Simulation summary

Within derived from r2SCAN and from Eliashberg theory (on PBEsol's linear response), Mo3Re (space group Fm-3m) is found to have a thermodynamic critical field μ₀H_c(T = 0 K) of 224 mT.
In2B2N2SbAs (space group R3m) (1 + 1 superlattice) was studied in PBE, where its electronic density of states near the Fermi level (within about 0.4 eV) equals 0.089 states/eV per atom.
Within r2SCAN+U, Na3Mn4Pd8O24 (space group C2/m) is found to have a formation energy of -1.11 eV atom⁻¹.
orthorhombic NiRhSr (space group Imma, no. 74) was studied in r2SCAN, where its formation energy equals -0.14 eV atom⁻¹.
hexagonal Li3P (+2% biaxial strain parallel to (11-20), zero out-of-plane strain) was studied in GW (G0W0 from PBE), where its calculated bandgap energy equals 1.46 eV.
Within PBEsol, B1 CHf is found to have a Hill-averaged Poisson ratio of 0.202, an aggregate compressional wave velocity V_P of 6.269 km s⁻¹, a polycrystalline transverse sound velocity of 3.830 km s⁻¹ and a Θ_D (elastic) of 546.9 K. When it is measured, the Poisson's ratio is 0.18 (cubic) and the Debye temperature is 461 K (NaCl type, 298 K, diffraction, X-ray Debye-Waller factors).
tetragonal CGaMgSc2 (space group P4/mmm, no. 123) was studied in r2SCAN, where its mass per unit volume equals 3.75 g/cm³, its formation energy with respect to competing phases equals 68 meV atom⁻¹, its cohesive energy equals 4.54 eV atom⁻¹ and its DOS(E_F) equals 0.53 per eV per atom.
hexagonal close-packed Lu (+3% biaxial strain parallel to (0001), zero out-of-plane strain) was studied in MACE-MPA-0 (machine-learned potential), where its lowest q = 0 optical phonon frequency ν_opt (minus sign if imaginary) equals 56.56 cm^-1.
Within r2SCAN, YCo3 (space group Cmcm) is found to have a volume per atom of 15.6 Å^3/atom. In the lab, YCo3 (R-3m) shows a volume of 14.77 Å³/atom (diffraction).
tetragonal InLi2Sn2 (space group I4/mmm, no. 139) was studied in r2SCAN, for the best-conducting or the mean polarisation, where its lowest plasmon energy ħω_p (highest-conductivity or averaged polarization) equals 12.77 eV.
trigonal Ag2CuRu (space group P3m1, no. 156) was studied in rev-vdW-DF2, where its electronic density of states near the Fermi level (within about 0.2 eV) equals 0.826 states/eV per atom and its mean Fermi speed equals 4.002 10⁵ m/s.
Within r2SCAN, monoclinic Ag2CsF5 (space group C2/c, no. 15) is found to have a mass per unit volume of 4.97 g/cm³, a formation energy with respect to competing phases of 34 meV atom⁻¹ and a cohesive energy of 3.12 eV atom⁻¹.
Within LDA, cubic NaPb3 (space group Pm-3m, no. 221) (remark: doubtful) is found to have a mean Fermi speed of 5.967 10⁵ m/s.
CuAu-ordered Ga0.5Al0.5As (space group P-4m2, no. 115) was studied in PBEsol, where its calculated bandgap energy equals 1.00 eV.
LiBaAsP6 (space group P21/m) was studied in HSE06, where its calculated lowest direct bandgap equals 2.23 eV.
CuAl2-type NiTa2 was studied in r2SCAN, where its electronic density of states near the Fermi level (within about 0.2 eV) equals 0.868 states/eV per atom.